First-principles data

double perovskite ZrMgLa2O6 was studied in DFT-r2SCAN (remark: without LO-TO splitting), where its highest optical phonon frequency at Γ equals 752 cm^-1.

ZrYSb (I4/mmm) was studied in r²SCAN+rVV10, where its maximum local moment m_max equals 0.08 μ_B, its magnetisation μ_0M equals 0.05 T, its magnitude of the spin polarisation of the Fermi-level density of states equals 21 % and its ferromagnetic stabilization energy relative to the lowest competing magnetic order equals 1 meV per magnetic atom.

AuLiS2 (C2/c) was studied in SevenNet-0 (machine-learned potential), where its frequency of the lowest Γ-point optical mode (negative values denote imaginary frequencies) equals 62.56 cm^-1.

Na4HCl3 (Pm-3m) was studied in DFT-PBE (remark: doubtful: the cell and its end members may not have kept one structure), where its E_mix (ref. NaCl and NaH, both Fm-3m) equals 41.69 meV/atom.

zincblende GaP was studied in DFT-HSE06, where its theoretical band gap equals 2.3 eV. When it is measured, the band gap is 2.24 eV (300 K).

Within DFT-r2SCAN, tetragonal AlNaH4 is found to have a shear modulus G of 15 GPa and an E-modulus of 36 GPa.

BiDyRa2O6 (Fm-3m) was studied in DFT-r2SCAN, where its formation energy per atom equals -2.6 eV atom⁻¹.

CrBeLa3S7 (P6_3) was studied in DFT-r2SCAN, where its density ρ equals 4.34 g/cm^3, its energy above the lowest-energy combination of other phases equals 25 meV/atom and its atomisation energy per atom equals 5.29 eV atom⁻¹.

ZnCdMgP2 (P2/m) was studied in DFT-HSE06, where its theoretical direct band gap equals 1.43 eV.

Within DFT-r2SCAN, CuNiS4 (P21/c) is found to have a maximum local moment m_max of 1.20 μ_B, a magnetisation μ_0M of 0.00 T, a magnitude of the spin polarisation of the Fermi-level density of states of 0.0 % and a ferromagnetic stabilization energy relative to the lowest competing magnetic order of -29 meV per magnetic atom.

FeLiPO4 (Cmcm) was studied in r²SCAN+U, where its theoretical energy gap E_g of the framework with all Li atoms removed equals 2.32 eV.

Li3Sb (Fm-3m) (at 1.5 GPa) was studied in PBE0@PBE, where its theoretical smallest valence-to-conduction band gap at the same k-point equals 3.937 eV. Experiment gives Li3Sb (Fm-3m) a smallest direct gap of 3.1 eV (film, optical).

Within DFT-HSE06, CuInTe2 (I-42d) is found to have a theoretical direct band gap of 1.02 eV. In experiments on it, the band gap is 0.96 eV (approximate).

A two-dimensional crystal of BeSiCS (bilayer, parallel stacking, S over Be) was studied in PBE+D3, where its bilayer E_bind per unit area equals 0.432 J/m2.

Within PET-OMAD-S (machine-learned potential), MgTiB4 (Pmmm) is found to have a bulk modulus of 175 GPa.

MoVRbO6 (P1) was studied in DFT-r2SCAN, where its magnetic moment equals 0.0 Bohr magnetons per atom.

TeI (P-3m1) was studied in vdW-DF-cx, where its formation energy per atom equals 0.0 eV atom⁻¹. Measurements on TeI (α, P-1) find a formation enthalpy of -7.95 kJ/mol, or -0.0412 eV/atom (298.15 K, vapour pressure).

tetragonal MoZnSr2O6 was studied in r²SCAN with independent particles and HSE06's gap, at 589 nm, where its birefringence at 589 nm (if below the direct band gap) equals 0.009 and its sub-direct-gap refractive index n(589 nm) equals 2.31.

PdICl (Pc) was studied in r²SCAN+rVV10, where its density ρ equals 5.54 g/cm^3, its energy above the lowest-energy combination of other phases equals 30 meV/atom and its atomisation energy per atom equals 2.87 eV atom⁻¹.

Within DFT-PBEsol, HgSr (Pm-3m) is found to have a lattice parameter a of 3.924 angstrom, a density ρ of 7.923 g/cm^3, an average nearest-neighbor distance ⟨d_NN⟩ of 3.398 angstrom and a mean nearest-neighbour (NN) distance of strontium for a coordination number of 8 of 3.398 angstrom. In experiments on it, a = 3.93 Å (CsCl type).

Tc2MoTi (Fm-3m) was studied in r²SCAN, from the optical spectrum, where its free-carrier plasma frequency ω_p equals 4.18 eV.

KLiBi2O6 (R32) was studied in SevenNet-l3i5 (machine-learned potential), where its frequency of the lowest Γ-point optical mode (negative values denote imaginary frequencies) equals -176.0 cm^-1.

MgZnSe2 (R-3m) (+1% biaxial strain in the (0001) plane) was studied in HSEsol, where its theoretical smallest valence-to-conduction band gap at the same k-point equals 1.470 eV.

CaB4O7 (Pmn2_1) (ion: Cu, by: interstitial, directions: 1) was studied in r²SCAN (on a learned potential's structures, which DFT didn't relax again where its forces were small, with any size correction from that potential's own relaxations), where its activation energy for interstitial copper hopping equals 1.48 eV.